r²SCAN gives Sc3Ni2Ga3 in P-62m a N_3d(E_F) of Sc in states/(eV·Sc atom) of 0.74, a N_3d(E_F) of Ni in states/(eV·Ni atom) of 0.34, a N_4s(E_F) of Ga in states/(eV·Ga atom) of 0.031 and a N_4p(E_F) of Ga in states/(eV·Ga atom) of 0.43. HSE gives WC-type NbN in P-6m2 a DOS near E_F (about ±0.4 eV) of 0.051 states/eV per atom. r²SCAN gives V4Cr3Ga in P4/mmm a total magnetic moment per atom of 0.03 μB/atom. mBEEF gives LuInGa2N4 in P3m1 a mean atomic volume of 13.7 Å3/atom. r²SCAN predicts that HfPt6In in P4/mmm has a bare intraband plasma frequency ħω_p of 3.64 eV, a minimum unscreened plasma energy over polarizations of 3.54 eV, a ħω of the lowest plasmon of 20.91 eV, a solar absorptance of an opaque sample of 42 %, a fraction of daylight transmitted by a 10-nm-thick film of 14 % and a width of the hyperbolic region of 0.00 eV. r2SCAN+rVV10 with HSE06 band edges predicts that a film of InAs(100) (F-43m) on Sr3As4(110) (Fdd2) has a barrier height for holes going from InAs to Sr3As4 of 0.41 eV and a barrier height for electrons going from Sr3As4 to InAs of -0.43 eV. r²SCAN predicts that Mn_i diffusion in ordered crystalline InGaZnO4 (3+ charge state, unpaired electrons: 4) (remark: In r2SCAN a form with the displaced host atom further from the guest, or the host further rearranged, lies up to 0.1 eV below the lowest compact form) has a ΔE_m ([0 1 0] direction) of 1.12 eV, an upper limit of the migration energy within the (0 0 1) plane of 1.47 eV and a 3D migration energy E_m (upper bound) of 2.59 eV. r²SCAN predicts that CaNi4As3 in P4/mmm has an electrical resistivity at 300 K of 34.0 micro-ohm cm. r2SCAN0 predicts that K3B6O10Br in R3m has a mean atomic volume of 12.9 Å3/atom. In experiments on it, the volume is 13.12 Å³/atom (296 K, diffraction). HSE gives AgMn2Cl6 in P-31m a magnitude of the largest Mn magnetic moment within atomic spheres of 4.36 μB and a magnitude of the largest Ag magnetic moment within atomic spheres of 0.19 μB. r2SCAN+rVV10 predicts that NaCaBr3 in R-3 has a ΔE(VB1–VB2) of 0.00 eV. r²SCAN gives TaGa2Al in I4/mmm an average Bader charge of Ta of -0.08 e, an average Bader charge of Ga of -0.39 e and an average Bader charge of Al of 0.87 e.